With r2SCAN+U, we obtain for NaCrTi2O6 in C2/c a nearest neighbours (Ti–O) of 1.81 Å, a nearest neighbours (Cr–O) of 1.99 Å and a nearest neighbours (Na–O) of 2.32 Å. Calculations on Zr₆NS in R32, rhombohedral with DFT (r2SCAN) yield a resistivity times mean free path along worst axis of 42.0 ×10⁻¹⁶ Ω m². Calculations on chalcopyrite CuBSe2 in I-42d (at 6 GPa) with AM05 yield a mean electron effective mass of 0.41 m_e. Calculations on Li₂MgHfO₄ in I4̄m2, tetragonal with DFT (r2SCAN) yield a mean electron effective mass of 0.62 m_e. With DFT (LDA), we obtain for scandium niobate (ScNbO₄) in Pnc2, orthorhombic (at the lattice parameters of AlNbO₄) a computed smallest direct gap of 3.095 eV. Experimentally, unstrained ScNbO4 (monoclinic wolframite-type, P2/c) has a band gap of 4.8 eV (powder, UV-vis diffuse reflectance). With DFT (r2SCAN), we obtain for Sr₂Pd₃Sn in R3̄m, rhombohedral a plasma frequency of 3.98 eV, a rms Fermi velocity of 5.98 ×10⁵ m/s, a resistivity times mean free path of 20.4 ×10⁻¹⁶ Ω m², a lowest plasma frequency of 3.35 eV, a highest plasma frequency of 5.00 eV and a resistivity times mean free path along best axis of 13.5 ×10⁻¹⁶ Ω m². Calculations on Ca₂Ag₂Au₃ in C2/m, monoclinic with DFT (r2SCAN) yield a resistivity times mean free path along worst axis of 24.6 ×10⁻¹⁶ Ω m². With DFT (r2SCAN), we obtain for SrTa2O6 in C2/m a mean electron effective mass of 1.30 m_e. With DFT (r2SCAN), we obtain for BaZrGe₂O₇ in C2, monoclinic (remark: signs depend on the cell's orientation) a piezoelectric strain coefficient (d34) of -0.5 pC/N and a piezoelectric strain coefficient (d36) of -6.4 pC/N. Calculations on C₂₁H₁₄BrClN₂ in P1̄, triclinic with r2SCAN+rVV10 yield a formation energy of 0.03 eV/atom. Calculations on GaAl₄N₂P₃ in I4̄m2, tetragonal with DFT (r2SCAN) yield a lowest optical phonon at the zone centre (negative if imaginary) of 97.89 cm⁻¹, a mean lattice thermal conductivity at 300 K of 28.51 W/(m K), a lattice thermal conductivity across the c axis at 300 K of 34.62 W/(m K) and a mean lattice thermal conductivity at 300 K with a single isotope of each element of 28.93 W/(m K). Calculations on cobalt incorporated on the gallium sublattice in BaCaGa₄O₈ in Imm2, orthorhombic with r2SCAN with HSE06 band edges (remark: further charges may be stable) yield a transition level below conduction band (+2/+1) of 4.73 eV, a transition level above valence band (+1/0) of 1.89 eV, a transition level below conduction band (+1/0) of 3.03 eV, a transition level above valence band (0/-1) of 3.44 eV and a transition level below conduction band (0/-1) of 1.49 eV. With DFT-PBEsol, we obtain for RuIn₂ in Fddd, orthorhombic a bulk modulus of 134 GPa. With r2SCAN+U shifted to the HSE06 gap, we obtain for CoTaNbO₆ in P4₂nm, tetragonal an onset of direct absorption at 1 per μm of 3.51 eV, a computed onset above band gap of 0.04 eV, an onset of direct absorption at 10 per μm of 3.99 eV, a direct absorption at 589 nm of 0.00 per μm and an efficiency of an ideal solar cell 0.5 μm thick by direct absorption of 1.2 %. With DFT (r2SCAN), we obtain for Hf₂Ir₂BiSb in Pm, monoclinic a volume of 21.4 Å³/atom. Calculations on Rh5Si3 in Pbam with DFT (r2SCAN) yield an elastic constant (C11) of 260 GPa, an elastic constant (C12) of 143 GPa, an elastic constant (C13) of 203 GPa, an elastic constant (C22) of 242 GPa, an elastic constant (C23) of 202 GPa and an elastic constant (C33) of 396 GPa. With r2SCAN shifted to the HSE06 gap + spin-orbit coupling, we obtain for iodyl fluoride (IO₂F) in P2₁2₁2₁, orthorhombic a refractive index at 589 nm (along a) of 2.07, a refractive index at 589 nm (along b) of 2.22 and a refractive index at 589 nm (along c) of 2.14. With DFT (r2SCAN), we obtain for Mg₇Zr in Fm3̄m, cubic a log moment slope with log volume of 1.11 and a hydrostatic bulk modulus of 46.2 GPa. With DFT-PBEsol, we obtain for Fe₂MnAl in I4mm, tetragonal a phonon-limited resistivity at 300 K of 190.0 μΩ cm. Calculations on Zn₂NCl in Pna2₁, orthorhombic with DFT (r2SCAN) yield an electron Frohlich coupling of 2.17, an electron polaron binding of 56 meV, an electron polaron mass of 0.43 m_e, a hole Frohlich coupling of 5.50 and a mean longitudinal polar phonon of 25 meV. With r2SCAN+rVV10 with HSE06 band edges, we obtain for copper on the silicon site in stannite Cu₂HgSiTe₄ in I4̄2m, tetragonal (remark: further charges may be stable) a unpaired electrons (charge -1) of 2 and a unpaired electrons (charge -2) of 1. Calculations on LaPt₃In₃ in P6₃/m, hexagonal with DFT (r2SCAN) yield a field gradient's asymmetry (La) of 0.00, a field gradient Vzz (In) of 15.9 ×10²¹ V/m² and a field gradient's asymmetry (In) of 0.32. Calculations on ZnV₂O₄ in Cm, monoclinic with hybrid DFT (HSE06) yield a computed least direct gap of 2.91 eV. With r2SCAN + spin-orbit coupling, we obtain for C₂₀H₁₈Cl₄N₈Pd₂ in P1̄, triclinic a valence spin splitting of 0.00 meV, a valence spin splitting coefficient α of 0.00 eV Å, a conduction spin splitting of 0.00 meV and a conduction spin splitting coefficient α of 0.00 eV Å. With r2SCAN+rVV10 shifted to the HSE06 gap, we obtain for RbLiSeCl₆ in P312, trigonal a refractive index at 589 nm (across c) of 2.12 and a refractive index at 589 nm (along c) of 2.08. With DFT (r2SCAN), we obtain for PtSbS in P2₁3, cubic (remark: without LO-TO splitting) a highest zone-center phonon frequency of 278 cm-1. Calculations on a vacant magnesium site in MgZnTeSe in R3m, rhombohedral with r2SCAN+rVV10 with HSE06 band edges (remark: further charges may be stable) yield a transition level above valence band (-1/-2) of 0.92 eV and a transition level below conduction band (-1/-2) of 1.62 eV. Calculations on Ba₃BiZr₂O₉ in P3̄m1, trigonal with DFT (r2SCAN) yield a shear modulus of 84.1 GPa, a Young's modulus of 211 GPa, a Poisson ratio of 0.26, a density of 6.76 g/cm³, a hydrostatic bulk modulus of 145 GPa and a universal anisotropy index of 0.14. Calculations on YCo in I41/amd with DFT (r2SCAN) yield a lead of the lowest order, collinear or not, over parallel spins of 71 meV per magnetic atom. With HSE06+D3(BJ), we obtain for indium incorporated on the zirconium sublattice in zirconium trisulfide (ZrS₃) in P2₁/m, monoclinic (1 out of 8) a substitution energy of 5.71 eV. With r2SCAN+rVV10 with HSE06 band edges, we obtain for a lithium interstitial defect in tin(IV) fluoride (SnF₄) in I4/mmm, tetragonal (remark: further charges may be stable) a unpaired electrons (charge +1) of 0.00 and a unpaired electrons (charge 0) of 1. With DFT (r2SCAN), we obtain for Nb4AuSnC2 in P-6m2 a shear modulus of 87.0 GPa, a Young's modulus of 226 GPa, a Poisson ratio of 0.30, a density of 9.56 g/cm³, a hydrostatic bulk modulus of 189 GPa and a universal anisotropy index of 0.04.